First-principles data

Y2Ni4AlSi3 [P-4m2], -0.8% biaxial strain in the (001) plane by DFT (r2SCAN) => average volume per atom 15 Å3/atom
monoclinic MoNdBO₆ [P2₁/c] by DFT (r2SCAN) => average volume per atom 12 Å3/atom [observed: volume = 12.36 Å³/atom (292 K, diffraction)]
Ag2PbCdF8 [I-4m2] by DFT (r2SCAN) => average volume per atom 14 Å3/atom
Nb₀.₇₃₃Zr₀.₂₆₇C [Fm3̄m], random solid solution by DFT (r2SCAN) => average volume per atom 12 Å3/atom
cubic Ti₄BN₃ [Pm3̄m] by mBEEF => average volume per atom 10 Å3/atom
monoclinic Ge₂STe [Cm], +0.5% biaxial strain in the (100) plane by hybrid DFT (HSE06) => average volume per atom 24 Å3/atom
tetragonal Zn₂SeTe [P4̄m2], +1.5% uniaxial strain along [001] by DFT (PBEsol) => average volume per atom 25 Å3/atom
Sr16AcBi7Sc7TaO48 [P-1] by hybrid DFT (HSE06) => average volume per atom 14 Å3/atom
tetragonal Sc₉ZnN₁₀ [P4/m] by DFT (r2SCAN) => average volume per atom 11 Å3/atom
Hf2SSe3 [P-3m1] by rVV10 => average volume per atom 25 Å3/atom
trigonal Ga₂Au₂YSr [P3̄m1] by DFT (LDA) => average volume per atom 22 Å3/atom
orthorhombic InBa₂AsSe₅ [Cmc2₁] by r2SCAN+rVV10 => average volume per atom 29 Å3/atom
monoclinic Ga₂Ag₂GeO₆ [C2/m] by vdW-DF3-opt1 => average volume per atom 13 Å3/atom
tetragonal W₈V [I4/mmm] by DFT (PBEsol) => average volume per atom 15 Å3/atom
monoclinic GaAu₃Pd₆ [P2₁/m] by DFT (r2SCAN) => average volume per atom 16 Å3/atom
monoclinic SnGeSi₄ [Cm] by GFN1-xTB (tight binding) => average volume per atom 24 Å3/atom
orthorhombic Ga₃YLa₂In₃ [Amm2] by DFT (r2SCAN) => average volume per atom 25 Å3/atom
monoclinic Cu₂SiSe₃ [Cc], +1.5% biaxial strain in the (100) plane by DFT (PBEsol) => average volume per atom 21 Å3/atom
triclinic HfGe₄Bi₅ [P1] by r2SCAN+rVV10 => average volume per atom 28 Å3/atom
Rb3YAs2S8 [P21] by r2SCAN+rVV10 => average volume per atom 27 Å3/atom
Hg2GeS4 [I-42m] by r2SCAN+rVV10 => average volume per atom 25 Å3/atom
orthorhombic In₂NiCa [Cmcm] by DFT (r2SCAN) => average volume per atom 21 Å3/atom
orthorhombic AgHF₄ [Cmcm] by r2SCAN+rVV10 => average volume per atom 12 Å3/atom
triclinic Zr₇RhSr₈O₂₄ [P1̄] by r2SCAN0 => average volume per atom 13 Å3/atom